DFT results

- Ga2GeN4Zn [I-42m], CB electrons: HSE06+SOC Seebeck coefficient α for a doping density of 1e+18/cm³ at 900 K -435 μV/K, Seebeck coefficient α for a doping density of 1e+19/cm³ at 900 K -243 μV/K, Seebeck coefficient α for a doping density of 1e+20/cm³ at 900 K -89 μV/K
- Ti2Ni3PdAl2 [P-4m2]: DFT-r2SCAN ħω_p 4.00 eV, root mean square (RMS) electron velocity on the Fermi surface 3.14 ×10⁵ m/s, product of resistivity and mean free path 10.3 ×10⁻¹⁶ Ω m², minimum unscreened plasma frequency 3.98 eV, maximum Drude plasma frequency 4.04 eV, product of bulk resistivity and mean free path (ρ0λ) along the optimal axis 10.2 ×10⁻¹⁶ Ω m²
- yttrium bismuth oxide (YBiO4) [C2/c], CB electrons: HSE06+SOC (S²σ/τ)_max at T = 300 K 2.5 ×10¹⁰ W/(m K² s), (S²σ/τ)_max at T = 600 K 6.9 ×10¹⁰ W/(m K² s), (S²σ/τ)_max at T = 900 K 12 ×10¹⁰ W/(m K² s)
- barium zirconium oxide [I4/mcm], V_{O} center, site 4a at 0 0 0.25: r²SCAN with HSE06 band edges (remark: further charges may be stable) number of unpaired electrons in the +2 charge state 0.00, number of unpaired electrons in the +1 charge state 1, number of unpaired electrons in the 0 charge state 0.00
- YMg11Al [C2/m]: DFT-r2SCAN free-carrier plasma energy without interband screening 4.41 eV, lowest principal unscreened plasma frequency 3.93 eV, lowest plasmon excitation energy 11.31 eV, −Re(ε)/Im(ε) at a wavelength of 633 nm 1.1, solar energy absorption of an opaque layer 22 %, T_vis of a 10 nm film 17 %
- CsLaTeCl2 [Cmcm]: r²SCAN+rVV10 modulus of the chlorine nuclear quadrupole coupling e²Qq/h 3.80 MHz, frequency of the uppermost Cl NQR line 1.91 MHz
- manganese tantalum selenide (MnTaSe4) [P2/m]: r²SCAN+rVV10 net moment μ_net of the free-standing layer 3.87 μB per formula unit, layer thickness z_max − z_min from atomic coordinates 3.09 Å, stacking period per layer in the parent crystal 6.08 Å, shortest distance between atoms in adjacent layers 3.67 Å
- scandium zirconium titanium oxide (ScZr2TiO) [P4/mmm]: DFT-r2SCAN 11 component of the elastic stiffness tensor in Voigt notation 202 GPa, 12 component of the elastic stiffness tensor in Voigt notation 86.6 GPa, 13 component of the elastic stiffness tensor in Voigt notation 83.0 GPa, 33 component of the elastic stiffness tensor in Voigt notation 185 GPa, 44 component of the elastic stiffness tensor in Voigt notation 82.3 GPa, 66 component of the elastic stiffness tensor in Voigt notation 86.6 GPa
- Ge2Li6O7 [P21/c]: DFT-r2SCAN 11 component of the elastic stiffness tensor in Voigt notation 165 GPa, 12 component of the elastic stiffness tensor in Voigt notation 49.4 GPa, 13 component of the elastic stiffness tensor in Voigt notation 52.6 GPa, 22 component of the elastic stiffness tensor in Voigt notation 118 GPa, 23 component of the elastic stiffness tensor in Voigt notation 56.6 GPa, 33 component of the elastic stiffness tensor in Voigt notation 146 GPa
- barium rhodium germanide (Ba2Rh2Ge) [C2/c]: DFT-r2SCAN occupation n_5p per Ba atom 5.9, centroid of the occupied Ba 5p PDOS (EF = 0) -13.60 eV, occupation n_4d per Rh atom 8.7, centroid of the occupied Rh 4d PDOS (EF = 0) -1.85 eV, occupation n_4s per Ge atom 1.6, centroid of the occupied Ge 4s PDOS (EF = 0) -8.70 eV
- zirconium antimonide (Zr5Sb3) [P63/mcm], (10-12) facet: DFT-r2SCAN surface energy per unit area 1.15 J/m2
- zinc nickel oxide (ZnNi9O10) [P-1]: r²SCAN+U occupation n_3d per Zn atom 9.9, zinc 3d band centre (filled states only, valence band top at zero) -4.89 eV, occupation n_3d per Ni atom 8.2, nickel 3d band centre (filled states only, valence band top at zero) -2.84 eV, occupation n_2p per O atom 5.3, oxygen 2p band centre (filled states only, valence band top at zero) -3.38 eV
- GeHf2NiSi [C2/m]: DFT-r2SCAN closest Ni–Si contact distance 2.25 Å, closest Ni–Ge contact distance 2.39 Å, closest Hf–Ge contact distance 2.71 Å
- SiScOxNy glass (Si:Sc = 71:29, O:N = 82:18): DFT-r2SCAN (remark: a learned potential made the glass) calculated band gap including tail states 3.255 eV
- Al6P5Sb [C2], (100) surface, 17.7 Å film: PBEsol+D3(BJ) E_vac − E_VBM 5.30 eV
- calcium cerium thorium arsenide (Ca3CeTh2As6) [C2/m]: r²SCAN+rVV10 calculated energy band gap 0.66 eV
- lithium cadmium niobium oxide (LiCdNbO4) [Cmcm]: DFT-r2SCAN density-of-states mass of conduction electrons 0.84 m0, electron effective density of states (Nc) at 300 K 1.9e+19 cm⁻³, energy separation between the two lowest conduction bands 0.81 eV, effective hole mass 2.0 m0, effective hole mass for density of states calculations 3.8 m0, effective density of states at the valence band edge at 300 K 1.8e+20 cm⁻³
- Mn-Rh-Pt compound MnRhPt14 [Amm2]: DFT-r2SCAN density of states at the Fermi level 1.52 per eV per atom
- Ba3Ca2FO12P3 [P63/m]: DFT-r2SCAN modulus of the calcium nuclear quadrupole coupling e²Qq/h 3.28 MHz, frequency of the uppermost Ca NQR line 0.702 MHz, Vzz at the P nucleus 0.39 ×10²¹ V/m², EFG asymmetry parameter η at the P site 0.55, Vzz at the F nucleus 0.64 ×10²¹ V/m², EFG asymmetry parameter η at the F site 0.00
- francium lithium vanadium sulfide (Fr2LiVS4) [Fddd]: r²SCAN+rVV10 energy above the convex hull 0.0 meV per atom, density ρ 4.19 g cm⁻³, E_form (SOC) -1.387 eV atom⁻¹
- CGd2I [P63/mmc]: DFT-r2SCAN net magnetization 1.83 T, spin polarisation at the Fermi level -31 %
- Hf-Nb-Ga compound HfNb2Ga [Cmcm]: DFT-r2SCAN calculated energy band gap 0.00 eV
- copper zinc oxide (Cu2ZnO4) [R3m], at 600 K: DFT-r2SCAN lattice thermal conductivity along the a axis within a single 100 nm grain 5.2 W/m·K, lattice thermal conductivity κL of an individual 100 nm crystallite along the b axis 5.2 W/m·K, lattice thermal conductivity along the c axis within a single 100 nm grain 4.8 W/m·K
- titanium molybdenum tantalum sulfide (TiMo2TaS8) [P-6m2], Re_{Mo} center, 1 in 6: DFT-HSE06 (remark: doubtful: the cells may be in different spin or electronic states, so their differences needn't come from the stated change) electronic density of states near the Fermi level (within about 0.4 eV) 0.235 states/eV per atom
- GaO6SbTe [P312]: DFT (LDA) (remark: doubtful: it relaxed to a cell whose proportions differ from the given one's by over 8%) bulk elastic modulus 64 GPa
- junction between InP0.1875As0.8125 and AlSb0.9375As0.0625 grown on GaSb(001): HSE06+SOC CBO (AlSb0.9375As0.0625 relative to InP0.1875As0.8125) 1.313 eV, VBO (InP0.1875As0.8125 relative to AlSb0.9375As0.0625) -0.205 eV, calculated band gap of InP0.1875As0.8125 0.393 eV, calculated band gap of AlSb0.9375As0.0625 1.502 eV
- cubic B7BrCu3O13: r²SCAN and HSE06 clamped-ion dielectric permittivity ε(∞) 3.43, refractive index n 1.85, linear birefringence 0.000, optical reflectivity at photon energies below Eg 0.089, electronic dipole polarizability 22.8 Å³ per formula unit, highest polar LO phonon frequency 1275 cm-1
- LaAgAl2Si [Imm2]: DFT-r2SCAN average partial charge on lanthanum by Bader partitioning 1.40 e, average partial charge on silver by Bader partitioning -1.05 e, average partial charge on aluminum by Bader partitioning 0.71 e, average partial charge on silicon by Bader partitioning -1.78 e
- sodium lithium neptunium sulfide (NaLi2Np3S6) [C2/m]: DFT-r2SCAN me* 0.32 m0
- lithium neptunium titanium sulfide (LiNpTiS4) [Imma]: DFT-r2SCAN closest Li–S contact distance 2.42 Å, closest Ti–S contact distance 2.46 Å, closest Np–S contact distance 2.72 Å
- chalcopyrite CuInS2 [I-42d]: rev-vdW-DF2 E_f -0.52 eV atom⁻¹; vs measured: formation enthalpy -0.5744 eV/atom
- AsGa2Si [P-4m2]: r²SCAN, from the Fermi surface average plasma frequency 4.53 eV